Computed values

- hexagonal ZnPtTi in No. 194: r²SCAN resistivity times mean free path along worst axis 19.7 ×10⁻¹⁶ Ω m²
- Sr8PdBi5 in I-4: r²SCAN+rVV10 states at Fermi level with spin-orbit coupling 0.45 per eV per atom
- tetragonal In₂Cd₃MgCa₆ in No. 107, keeping the Ca₆MgCd₃Al₂ lattice: GGA-PBEsol lowest optical phonon at the zone centre (negative if imaginary) 36.28 cm⁻¹
- cubic Rh₃Ce in No. 221: r²SCAN nearest neighbours (Ce–Rh) 2.85 Å
- cubic Na₂S(110)/cubic InSb(110): r²SCAN+rVV10 work of separation 0.809 J/m², shortest distance across 2.67 Å, interface dipole -1.57 eV
- TaSi in Immm: r²SCAN mean Bader basin volume (Ta) 15.7 Å³, mean Bader basin volume (Si) 17.1 Å³
- Na4LaNp3Se8 in R-3m: r²SCAN+rVV10 mean Bader charge (Na) 0.86 e, mean Bader charge (La) 1.82 e, mean Bader charge (Np) 1.79 e, mean Bader charge (Se) -1.33 e
- monoclinic Cs₅SiBiAs₂ in No. 11, temperature: 300: Boltzmann equation in PET-MAD, on a structure that the potential relaxed and DFT didn't mean lattice thermal conductivity at 300 K by the Boltzmann equation in a learned potential 0.22 W/(m K), lattice thermal conductivity in its best direction at 300 K by the Boltzmann equation in a learned potential 0.30 W/(m K), lattice thermal conductivity in its worst direction at 300 K by the Boltzmann equation in a learned potential 0.16 W/(m K), ratio of the best direction's lattice thermal conductivity to the worst's at 300 K by the Boltzmann equation in a learned potential 1.93, mean lattice thermal conductivity with one isotope of each element at 300 K by the Boltzmann equation in a learned potential 0.24 W/(m K), mean width of the phonons, as a share of their frequency, at 300 K by the Boltzmann equation in a learned potential 6.52 %
- tetragonal AgPdMg₄ in No. 123: r²SCAN states at the Fermi level per eV per atom of its element (Pd 4d) 0.12, states at the Fermi level per eV per atom of its element (Ag 4d) 0.022
- Sc3Au2Al in P4/mmm: r²SCAN plasma frequency 4.04 eV, rms Fermi velocity 4.89 ×10⁵ m/s, resistivity times mean free path 15.6 ×10⁻¹⁶ Ω m², lowest plasma frequency 2.95 eV, highest plasma frequency 4.48 eV, resistivity times mean free path along best axis 13.5 ×10⁻¹⁶ Ω m²
- C11b PdTi₂: r²SCAN+SOC volume 15.9 Å³/atom; vs experimental value: volume 16.00 Å³/atom (diffraction)
- triclinic CdBaP₂O₇ in No. 2: HSE06 calculated band gap 5.71 eV
- monoclinic ZrNa₂RbF₈ in No. 10: HSE06 calculated band gap 4.53 eV
- tetragonal URb₂O₄ in No. 139: HSE06 electronic permittivity 3.33, refractive index 1.82, birefringence 0.158, reflectance below the gap 0.085, electronic polarisability 13.8 Å³ per formula unit
- tetragonal Ag₈Cu₄Sr in No. 139: r²SCAN resistivity times mean free path along worst axis 13.7 ×10⁻¹⁶ Ω m²
- cubic RbTlSe in No. 216: BEEF-vdW formation energy -0.73 eV/atom